C11H13N5O4 in P21, no. 4 / HSE06 / calculated band gap 4.5 eV
2H-YCuO2, +1% (0001) biaxial strain / QSGW / calculated smallest direct gap 5.277 eV
YNiSi3 in Cmmm, no. 65 / r²SCAN+rVV10 / volume 16 Å³ per atom [lab value: YNiSi3 (Amm2): volume = 16.59 Å³/atom (diffraction)]
TaPt2 in Cmcm, no. 63 / r2SCAN / energy of formation -0.8 eV per atom
TiSnF6 in R-3, no. 148 / r2SCAN / net moment 0.0 μB per atom
Fe3Si2O8 in P21/c, no. 14, calculated at 300 K / r²SCAN+U / frequency below which heat is carried (50%) 76 cm-1 / frequency below which heat is carried (90%) 180 cm-1
Ho6WO12 in R-3, (0001) surface / G0W0 from r²SCAN, with the vacuum from r²SCAN (remark: 4f levels left out) / surface electron affinity by G0W0 2.56 eV / surface ionisation energy by G0W0 at the most stable face 7.65 eV
Dy2ReB6 in Pbam, no. 55 / r2SCAN / elastic constant (C44) 204 GPa / elastic constant (C55) 209 GPa / elastic constant (C66) 200 GPa
YScAuIn in F-43m, no. 216 / r2SCAN / absorption of a small sphere in water (400 to 700 nm) 16 μm²/μm³ / absorption of a small sphere in water (700 to 1350 nm) 8.3 μm²/μm³
CaNi2O4 in Pnma, no. 62, (301) surface plane / r2SCAN / work function 5.2 eV
Cr3RhS6 in R-3, no. 148 / r2SCAN / bulk over shear modulus 1.46 / longitudinal sound speed 5.99 km/s / transverse sound speed 3.59 km/s / mean sound speed 3.97 km/s / Debye temperature 459 K / minimum lattice thermal conductivity 1.1 W/(m K)
NbIr in P4/mmm, no. 123, -1% strain applied along the [100] axis / r2SCAN / lowest optical phonon at the zone centre (negative if imaginary) 148.2 cm⁻¹
HfZrZn2 in P4/mmm, no. 123 / r2SCAN / unscreened plasma energy of free electrons 2.23 eV / least unscreened plasma energy over polarisations 2.14 eV / lowest plasmon 15.61 eV / sunlight absorbed by an opaque piece 44 % / daylight through a 10 nm film 17 % / width of hyperbolic range 0.00 eV
Cs2ZrIBr5 in I4mm, no. 107 / r²SCAN+rVV10 / quadrupole coupling size (Zr) 7.56 MHz / highest NQR line (Zr) 2.27 MHz / field gradient Vzz (I) 19.9 ×10²¹ V/m² / field gradient's asymmetry (I) 0.00 / quadrupole coupling size (I) 332 MHz / highest NQR line (I) 99.5 MHz
Rb2Pd3Se4 in Fddd / r²SCAN+rVV10 / nearest neighbours (Pd–Se) 2.46 Å / nearest neighbours (Rb–Se) 3.56 Å
Ag2GeTe3 in Cmc21, no. 36 / HSE06 + SOC / undoped conductivity over relaxation time (300 K) 0.00016 ×10¹⁸ per Ω m s / undoped conductivity over relaxation time (600 K) 0.030 ×10¹⁸ per Ω m s / undoped conductivity over relaxation time (900 K) 0.24 ×10¹⁸ per Ω m s
GaSb, erbium atom occupying a gallium lattice site, at the chemical potential limit most favorable to the defect / r²SCAN+rVV10 with HSE06 band edges / formation energy with Fermi level in mid gap 2.22 eV
CrMnBeAl in F-43m / HSE06 / calculated gap of one spin 0.77 eV
HfI3 in P63/mcm, no. 193 / PBEsol + SOC / phonon energy below which half of the resistivity at 77 K lies 6.8 meV
YP7 in P21/c, no. 14 / r2SCAN / bulk over shear modulus 1.46 / longitudinal sound speed 6.05 km/s / transverse sound speed 3.61 km/s / mean sound speed 4.00 km/s / Debye temperature 445 K / minimum lattice thermal conductivity 1.0 W/(m K)
MnAl2Si in P63/mmc, no. 194 / r2SCAN / net moment 0.0 μB per atom
CaRhF6 in P312 / r2SCAN / net moment 0.0 μB per atom
Ca2SeTe in P4/mmm, no. 123 / AM05 (remark: doubtful: it includes the strain energy of another functional's geometry) / energy relative to the R-3m structure 26.81 meV/atom
Zr2In9 in P-3m1, no. 164 / r2SCAN / mean Bader charge (Zr) 1.16 e / mean Bader charge (In) -0.26 e
Zr3Pd4Cu2 in C2/m, no. 12 / r2SCAN / mean interband ε2 from 800 to 2500 nm 24
Sc2RuGe2 in C2/m, no. 12 / r2SCAN / plasma frequency 1.95 eV / rms Fermi velocity 2.17 ×10⁵ m/s / resistivity times mean free path 31.3 ×10⁻¹⁶ Ω m² / lowest plasma frequency 1.56 eV / highest plasma frequency 2.40 eV / resistivity times mean free path along best axis 20.3 ×10⁻¹⁶ Ω m²
non-crystalline La22.2Ti13Si1.9O63 / r²SCAN+rVV10 (remark: a learned potential made the glass; this method failed its lab check; its conductivities tend to be low) / Allen-Feldman thermal conductivity (600 K) 0.881 W/(m K)
Li4ZnTi8V4N17 in I4/m / PBEsol / energy of formation -1.4 eV per atom
C26H26O8 in P-1, no. 2 / r²SCAN+rVV10 / shear modulus 6.9 GPa / Young's modulus 17.6 GPa / Poisson ratio 0.27 / density 1.44 g/cm³ / hydrostatic bulk modulus 11.4 GPa / universal anisotropy index 1.8
Zr3Cu2Zn in P4/mmm, no. 123 / r2SCAN / colour CIELAB (L*) 78 / colour CIELAB (a*) -1 / colour CIELAB (b*) 8 / colour CIELAB (C*) 8
non-crystalline IGO (In:Ga = 53:47) / r²SCAN with HSE06's shift (remark: a learned potential made the glass) / refractive index at 633 nm 2.014
Mg6PdZn in I4/mmm / r2SCAN / volume 19 Å³ per atom